Simulation summary

When Ce₂SnBr₈ (space group C2/m, No. 12) is calculated with r2SCAN+rVV10, the average partial charge on cerium by Bader partitioning is 1.97 e, the average partial charge on tin by Bader partitioning is 1.20 e and the average partial charge on bromine by Bader partitioning is -0.64 e.
We ran GGA-PBEsol on Ti₂Mo₂Rh (space group I4/mmm, No. 139) and found that its heat of formation is -0.48 eV atom⁻¹.
We ran r2SCAN meta-GGA on LaAgIn₂(010) surface (space group Cmcm, No. 63) (terminated by La over 2 In) and found that its specific surface energy is 0.79 J/m².
We ran r2SCAN+rVV10 on orthorhombic GeS₂ (space group Fdd2, No. 43) and found that its V/N is 25.3 A^3/atom. In experiments on it, the volume is 24.82 Å³/atom (diffraction).
We ran r2SCAN+D3 on C15 MgCu₂ and found that its heat of formation is -0.12 eV atom⁻¹. In the lab, MgCu2 (Fd-3m) shows a formation enthalpy of -33.55 kJ/mol (298 K).
When electrons in Ba5Bi2O2 (space group P4/mmm) is calculated with r2SCAN + spin-orbit coupling (remark: The undoped crystal's own electrons and holes change the coefficient by 10 μV/K or more up to 10¹⁸ per cm³ at 300 K, up to 10¹⁹ at 600 K and up to 10²⁰ at 900 K, and the second set's often at heavier doping and lower temperature too. Those values, of which some even have their sign reversed, hang on the gap, and on giving electrons and holes the same relaxation time. r2SCAN usually makes a gap too narrow. HSE06 gives these bands a gap of 0.16 eV), the thermoelectric power at 300 K and a carrier density of 1e+18 cm⁻³ is -74 μV K⁻¹, the thermoelectric power at 300 K and a carrier density of 1e+19 cm⁻³ is -137 μV K⁻¹ and the thermoelectric power at 300 K and a carrier density of 1e+20 cm⁻³ is -47 μV K⁻¹.
We ran r2SCAN+U on MgMnGeO4 (space group Imma) and found that its hull distance is 95 meV/atom and its crystallographic density D_x is 4.67 g/cc.
When BaNbVO₆ (space group P3, No. 143) is calculated with r2SCAN meta-GGA (remark: signs depend on the cell's orientation), the 51 component of the linear electro-optic tensor r is 4.56 pm/V, the 11 component of the linear electro-optic tensor r is -3.02 pm/V, the 22 component of the linear electro-optic tensor r is 2.18 pm/V, the 13 component of the linear electro-optic tensor r is 1.49 pm/V, the 41 component of the linear electro-optic tensor r is 0.32 pm/V and the 33 component of the linear electro-optic tensor r is 0.23 pm/V.
We ran HSE06 + spin-orbit coupling on holes in CaAg2SiTe4 (space group I-42m) and found that its peak relaxation-time-normalized power factor at 300 K with S at least 100 μV K⁻¹ in absolute value is 9.2 ×10¹⁰ W/(m K² s).
When a-Zr₀.₇Hf₀.₃O₁.₂₂N₀.₅₂/4H-SiC is calculated with r2SCAN with hybrid band edges (remark: a learned potential made the glass; this method failed a lab check: barrier for electrons), the barrier height for electrons going from 4H-SiC to Zr₀.₇Hf₀.₃O₁.₂₂N₀.₅₂ is -0.319 eV.
When Mg₃TiPd₄ (space group P4/mmm, No. 123) is calculated with PET-OMat-S (machine-learned potential), the lowest zone-center optical phonon frequency (negative if imaginary) is 62.86 cm^-1.
We ran PET-OMAD-S (machine-learned potential) on Hf₅TiN₅ (space group C2/m, No. 12) and found that its V/N is 12.0 A^3/atom.
When columbite-type SnO₂ is calculated with HSE06 hybrid DFT, the calculated minimum direct band gap is 3.140 eV. In the lab, SnO2 (Pbcn) shows a band gap of 3.74 eV (film, optical transmission).
We ran r2SCAN meta-GGA on LiSrC₃O₃N₃ (space group C2/c, No. 15) and found that its elastic constant C46 is 8.3 GPa.
We ran HSE06 hybrid DFT on Ti incorporated on the Al site in a-Al₄₀O₆₀ (average over sites) (remark: this method missed its lab check; a learned potential made the glass; only 2 of 6 sites gave a value) and found that its vertical transition level (0 → -1) relative to the valence band maximum is 6.31 eV and its vertical defect level below E_c, charge state 0 to -1 is -0.70 eV.
We ran GGA-PBEsol on ZrGeO₄ (space group Cmmm, No. 65) (remark: without LO-TO splitting) and found that its top zone-centre optical mode is 781 cm^-1. Experiment gives ZrGeO4 (I41/a) a highest zone-centre phonon of 802 cm⁻¹ (powder, Raman spectroscopy).
When WMnIr₆(100) surface (space group P4/mmm, No. 123) (terminated by a half layer of MnIr over 2 Ir) is calculated with r2SCAN meta-GGA, the work function φ is 4.70 eV.
We ran r2SCAN meta-GGA on Cr₂MnSnN (space group P4/mmm, No. 123) and found that its ħω_p is 2.27 eV, its rms band velocity at the Fermi level is 2.59 ×10⁵ m/s, its bulk resistivity × electron mean free path is 27.2 ×10⁻¹⁶ Ω m², its smallest principal plasma frequency is 2.20 eV, its ω_p,max is 2.39 eV and its ρλ along the most favorable axis is 26.8 ×10⁻¹⁶ Ω m².
We ran r2SCAN meta-GGA on Tl2Zr(PO4)2 (space group P-3) and found that its ⟨V_Bader⟩(Tl) is 31.4 Å³, its ⟨V_Bader⟩(Zr) is 10.0 Å³, its ⟨V_Bader⟩(P) is 2.7 Å³ and its ⟨V_Bader⟩(O) is 16.4 Å³.
We ran r2SCAN meta-GGA on SrAl₂Ge₂O₈ (space group C2/c, No. 15) and found that its hull distance is 12 meV/atom, its atomisation energy per atom is 5.70 eV atom⁻¹ and its crystallographic density D_x is 3.66 g/cc.
We ran GW (G₀W₀@r2SCAN) on W₂MoSe₆ (space group P6̄m2, No. 187) and found that its calculated direct band gap is 1.76 eV, its spectral weight of the quasiparticle peak at the VBM is 0.75, its Z factor at the conduction band edge is 0.76, its calculated energy gap including spin-orbit interaction is 1.40 eV and its calculated smallest same-k valence-to-conduction gap with SOC is 1.50 eV.
We ran HSE06 + spin-orbit coupling on the CdₓMg₁₋ₓS (x = 0.9375)/InₓGa₁₋ₓP (x = 0.75) heterojunction, pseudomorphic on Cd₀.₉₃₇₅Mg₀.₀₆₂₅S(110) (remark: this method failed a lab check: barrier for electrons) and found that its barrier height for electrons going from Cd₀.₉₃₇₅Mg₀.₀₆₂₅S to In₀.₇₅Ga₀.₂₅P is 0.183 eV.
When aluminum(110) (Fm3̄m)/actinium oxide (011̄1) (P3̄m1) is calculated with r2SCAN+rVV10, the smallest cross-interface atomic separation is 1.79 Å and the interface dipole (ID) is 2.18 eV.
When I-4 Ni3P(101) on Pnma ScAlO3(110) is calculated with r2SCAN+rVV10 with HSE06 band edges (remark: this method failed a lab check: a barrier's change between two metals on one substrate), the n-SBH is 2.89 eV and the p-SBH is 3.65 eV.
We ran r2SCAN meta-GGA on Pd₄Se(001) surface (space group P4̄2₁c, No. 114) (terminated by Se over 2 Pd) and found that its work function φ is 5.12 eV.
We ran r2SCAN with HSE06 band edges on F incorporated on the O sublattice in LiNbO3-type MgTiO₃ (space group R3c, No. 161) (remark: further charges may be stable) and found that its ε(+1/0) − E_v is 4.12 eV and its E_c − ε(+1/0) is 0.99 eV.
When a sheet of CoTeS (space group P3m1, No. 156) (1-layer) is calculated with rVV10, the cleavage energy is 0.66 J/m².
When Rb2Li14Sn3O14 (space group Immm) is calculated with r2SCAN meta-GGA, the average partial charge on rubidium by Bader partitioning is 0.82 e, the average partial charge on lithium by Bader partitioning is 0.88 e, the average partial charge on tin by Bader partitioning is 2.47 e and the average partial charge on oxygen by Bader partitioning is -1.52 e.
When TlEuMo₂O₈ (space group Pbcn, No. 60) is calculated with r2SCAN meta-GGA, the shear modulus of elasticity is 14.9 GPa, the Young's modulus is 39.4 GPa, the Poisson's ratio ν is 0.33, the crystallographic density D_x is 5.79 g/cc, the bulk modulus of elasticity is 33.7 GPa and the universal elastic anisotropy index is 2.3.
When RuAsSe (space group P21/c) (on the lattice of FeAsSe) is calculated with HSE06 hybrid DFT, the calculated bandgap is 1.45 eV.
We ran r2SCAN meta-GGA on zinc-blende BeSe (at a temperature of 600 K) and found that its cutoff frequency for 50% of the phonon heat transport is 122 cm^-1 and its cutoff frequency for 90% of the phonon heat transport is 175 cm^-1.
We ran GFN1-xTB (tight binding) on Ti5Se8 (space group C2/m) (remark: doubtful: it relaxed to a cell whose proportions differ from the given one's by over 8%) and found that its DOS within ~0.4 eV of E_F is 2.518 states/eV per atom.